Task: estimate the r²SCAN+rVV10 result for PbAl3Ca8Ba4 [Cm, no. 8] (remark: doubtful: it includes the strain energy of another functional's geometry).
Answer: BaCa2Al–BaCa2Pb mixing energy (Cmcm endmembers as reference) 1.295 meV atom⁻¹

Task: estimate the DFT-PBEsol result for Ir7GeSi6 [P4/mmm, no. 123].
Answer: calculated density 14.04 g/cm3, avg. NN distance r_NN 2.572 Å, cell length a 2.831 Å, cell parameter along the c axis 23.41 Å and Ir-site bond distance averaged over the first neighbor shell 2.653 Å

Q: What does DFT (r2SCAN) give for Cu3CaSi2 [C2/m, no. 12]?
A: The 400–700 nm absorption cross section per volume of a sphere in water in the small-particle limit is 25 μm²/μm³ and the 700–1350 nm absorption cross section per volume of a sphere in water in the small-particle limit is 5.3 μm²/μm³.

Q: What does DFT (r2SCAN) give for Y3AlTiS7 [P63]?
A: The electric field gradient V_zz at Ti is -1.83 ×10²¹ V/m², the EFG asymmetry parameter η at the Ti site is 0.87, the Ti quadrupolar coupling magnitude is 10.9 MHz and the highest nuclear quadrupole resonance frequency of titanium is 2.15 MHz.

Task: estimate the DFT (r2SCAN) result for Al3Ta3C [Fd-3m, no. 227].
Answer: average phonon frequency of the Ta atoms 136 cm^-1, average phonon frequency of the Al atoms 319 cm^-1 and average phonon frequency of the C atoms 602 cm^-1

Q: What does r²SCAN with HSE06's shift give for amorphous Hf-Ba-Al-Ta-O (cation ratio Hf:Ba:Al:Ta = 51:17:16:16) (remark: a learned potential made the glass)?
A: The computed optical band gap (Tauc) is 5.225 eV and the index of refraction at 633 nm is 1.965.

Task: estimate the DFT (r2SCAN) result for Sr3ZnGe2O8 [P-3m1].
Answer: ratio of bulk to shear moduli (K/G) 2.41, longitudinal sound velocity v_L 5.51 km/s, v_t 2.85 km/s, average elastic wave velocity v_m 3.19 km/s, Debye temperature 398 K and minimum lattice thermal conductivity κ_min 1.1 W/(m·K)

Task: estimate the DFT (r2SCAN) result for SrCaCu2Ge2 [P-3m1].
Answer: PDOS(E_F) of strontium 4d orbitals per eV per atom of Sr 0.43, PDOS(E_F) of calcium 3d orbitals per eV per atom of Ca 0.40, PDOS(E_F) of copper 3d orbitals per eV per atom of Cu 0.24, PDOS(E_F) of germanium 4s orbitals per eV per atom of Ge 0.020 and PDOS(E_F) of germanium 4p orbitals per eV per atom of Ge 1.09

Task: estimate the rev-vdW-DF2 result for PdKCsC2 [P3m1, no. 156].
Answer: average volume per atom 27.4 Å³/atom

Q: What does r²SCAN + SOC give for holes in MgHgZn2S4 [I-42m]?
A: The thermoelectric power (TEP) at 600 K with doping of 1e+18 per cubic centimetre is 706 uV/K, the thermoelectric power (TEP) at 600 K with doping of 1e+19 per cubic centimetre is 509 uV/K, the thermoelectric power (TEP) at 600 K with doping of 1e+20 per cubic centimetre is 315 uV/K and the thermoelectric power (TEP) at 600 K with doping of 1e+21 per cubic centimetre is 145 uV/K.

Q: What does DFT (r2SCAN) give for amorphous cobalt-zirconium-germanium-phosphorus (56 at.% Co, 11 at.% Zr, 14 at.% Ge and 19 at.% P) (remark: a learned potential made the glass)?
A: The mass density (ρ) is 7.74 g/cm3.

Q: What does r²SCAN+rVV10 give for hexagonal magnesium(0001) deposited on hexagonal tungsten mononitride (0001), lattice match 2?
A: The interface separation energy is 4.09 J/m2, the shortest interatomic distance across the interface is 2.01 Å and the work function of Mg minus that of WN is -3.25 eV.

Q: What does hybrid DFT (HSE06) give for LiSiBO4 [I-4, no. 82]?
A: The computed direct gap E_g^dir is 9.10 eV.

Q: What does r²SCAN + SOC give for PtGeSe4 [C2/m] (remark: The undoped crystal's own electrons and holes change the coefficient by 10 μV/K or more up to 10¹⁸ per cm³ at 600 K and up to 10¹⁹ at 900 K, and the second set's often at heavier doping and lower temperature too. Those values hang on the gap, and on giving electrons and holes the same relaxation time. r2SCAN usually makes a gap too narrow. HSE06 gives these bands a gap of 0.94 eV)?
A: The undoped electrical conductivity over relaxation time at 600 K is 0.016 ×10¹⁸ per Ω m s and the undoped electrical conductivity over relaxation time at 900 K is 0.26 ×10¹⁸ per Ω m s.

Task: estimate the hybrid DFT (HSE06) result for CrAsS [P2_13, no. 198].
Answer: ε_∞ 12.2, index of refraction 3.50, optical anisotropy Δn 0.000, below-gap reflectance 0.309 and electronic polarizability α_e 9.93 Å³ per formula unit

Experiment gives TaC (Fm-3m) a work function of 3.8 eV.
Task: estimate the DFT (r2SCAN) result for the (10-12) surface of TaC [P63/mmc].
Answer: work function Φ 3.78 eV

Experimentally, Sb2Te3 (R-3m) has a bulk modulus of 40 GPa (equation of state with B' = 4.0).
Task: estimate the r²SCAN+D4 result for antimony telluride [C2/m, no. 12].
Answer: K_0 19 GPa

Task: estimate the DFT (r2SCAN) result for Ag2GaBSe4 [I-4].
Answer: static k value 10.7

Task: estimate the DFT (r2SCAN) result for ZnRh3La3 [Cmcm, no. 63].
Answer: unscreened intraband plasma energy 2.52 eV, lowest principal unscreened plasma frequency 1.94 eV, lowest plasmon frequency 11.19 eV, opaque-surface solar absorptance α_sol 44 %, luminous transmittance T_lum for a 10 nm thin film 23 % and hyperbolic spectral bandwidth Δ(ħω) 0.00 eV

Task: estimate the DFT-PBEsol result for strontium zinc oxide [Pnma, no. 62] (remark: without LO-TO splitting).
Answer: highest Γ-point phonon frequency 630 cm^-1

Q: What does hybrid DFT (HSE06) give for BaB2Se4 [Cccm]?
A: The ε_∞ is 5.08, the index of refraction is 2.25, the optical anisotropy Δn is 0.197, the below-gap reflectance is 0.148 and the electronic polarizability α_e is 23.4 Å³ per formula unit.

Q: What does r²SCAN+rVV10 give for AcTeF [P6_3/mmc, no. 194]?
A: The average electron effective mass is 0.32 mₑ.

Q: What does r²SCAN+U give for TlBaMoF6 [P-31c]?
A: The electron density-of-states effective mass is 0.69 mₑ, the electron effective density of states (Nc) at 300 K is 1.4e+19 cm⁻³, the ΔE to next CB (same spin) is 1.50 eV, the exchange splitting between the conduction band minima of the two spin channels is 0.10 eV, the valence-band hole effective mass is 4.1 mₑ and the density-of-states mass m_d* for holes is 3.4 mₑ.

Q: What does DFT (r2SCAN) give for Fe3V2Ge2 [R3m, no. 160] (T = 300 K)?
A: The cutoff frequency for 50% of the phonon heat transport is 102 cm^-1 and the cutoff frequency for 90% of the phonon heat transport is 245 cm^-1.

Task: estimate the r²SCAN+rVV10 result for Hf2MnK2Te6 [C2/m, no. 12].
Answer: average electron effective mass 0.80 mₑ

Q: What does DFT (r2SCAN) give for Ga2Mg2La [P4/mmm, no. 123]?
A: The hyperbolic spectral bandwidth Δ(ħω) is 0.00 eV and the average interband dielectric loss factor ε″ over the 800–2500 nm band is 32.

Task: estimate the r²SCAN+U result for NpU3K4O12 [Im-3m, no. 229].
Answer: E_above_hull 10 meV atom⁻¹ and calculated density 6.77 g/cm3

Q: What does DFT (r2SCAN) give for V2TiSi2C5 [P3m1, no. 156]?
A: The lowest optical phonon frequency at Γ (imaginary shown as negative) is 77.16 cm^-1.

Q: What does DFT (r2SCAN) give for Zn4Ag3Ti [P4/mmm, no. 123]?
A: The DOS at E_F is 0.32 per eV per atom.

Task: estimate the r²SCAN + SOC result for FeNbSc [Amm2, no. 38].
Answer: spin magnetisation 0.25 T

Task: estimate the BEEF-vdW result for a neutral Zn vacancy in CaZn4Si3 [P4/mmm] (32-atom cell, from the pure elements) (remark: doubtful: it includes the strain energy of another functional's geometry).
Answer: formation energy 0.20 eV

Q: What does PET-OMat-S (machine-learned potential) give for PtNi3Ta8 [Ibam, no. 72]?
A: The ΔE_f is -0.29 eV/atom.